compound	unit cell volume (lab-measured) [Å³]
Tl2S (distorted anti-CdI2 type, R3, hexagonal axes, 81 atoms per cell, synthetic)	2342
Co2ZrSn (Fm-3m, Z = 4)	244
NaNbO3 (E2_1 (perovskite type), Pm-3m, Z = 1, listed as cubic, diffraction)	59.32
ErMn6Sn6 (hexagonal, ferrimagnetic, P6/mmm, 13 atoms per cell, single crystal, 5 K, single-crystal neutron diffraction)	234.4
NdCrO4 (I41/amd, Z = 4, diffraction)	341.2
PbWO4 (scheelite, I41/a, 24 atoms per cell, 623 K, X-ray powder diffraction)	364
GeSe (orthorhombic layered, Pnma, 8 atoms per cell)	185.3
LuFe2O4 (R-3m, hexagonal axes, Z = 3, diffraction)	259.2
C6H12O2NCl (P21, 44 atoms per cell, 173 K, diffraction)	403.1
Nb2SnC (P63/mmc, 8 atoms per cell, synchrotron powder X-ray diffraction)	125.1
BaRuO3 (P63/mmc, 30 atoms per cell, synchrotron X-ray powder diffraction)	397.7
C11H9O3 (C2, 92 atoms per cell, 110 K, diffraction)	876.8
CaB2C2 (I4/mcm, 20 atoms per cell, X-ray powder diffraction)	214.1
KHCO3 (P21/c, 24 atoms per cell, diffraction)	307.1
Dy3InN (Pm-3m, 5 atoms per cell, diffraction)	109.6
Mn4Be3Si3O12S (helvite, P-43n, Z = 2, approximate, natural mineral)	569.7
La2Pb2O7 (Fd-3m, Z = 8, room-temperature powder XRD)	1319
UW4C4 (P4/m, 18 atoms per cell)	217.4
HfGeSe (P4/nmm, Z = 2, diffraction)	111.7
SrAl4 (I4/mmm, Z = 2)	223.1
LiFePO4 (olivine, Pnma, 28 atoms per cell, Pnma setting, powder XRD refinement)	290.3
C8H11Cl2NPtSe (P-1, 48 atoms per cell, 293 K, diffraction)	558.6
FeSe (PbO type (B10), P4/nmm, 4 atoms per cell, low-temperature form)	78.71
MnCr2O4 (cubic spinel, Fd-3m, 56 atoms per cell, 300 K, powder XRD)	600.5
USb (NaCl type, Fm-3m, 8 atoms per cell)	238.8
FeHgSb2H18C6Se5N4 (P-1, 74 atoms per cell, 296 K, diffraction)	934.8
Zr (α, hexagonal, P63/mmc, 2 atoms per cell)	46.52
NaPN2 (I-42d, 16 atoms per cell, diffraction)	172.5
SrCu2O3 (Cmmm, Z = 2, powder, diffraction)	158.8
UNi2 (MgZn2 type, P63/mmc, 12 atoms per cell)	176
CuS (hexagonal covellite, P63/mmc, Z = 6, 300 K, Guinier powder X-ray diffraction)	203.5
C11H6S (P1, Z = 4, 93 K, diffraction)	754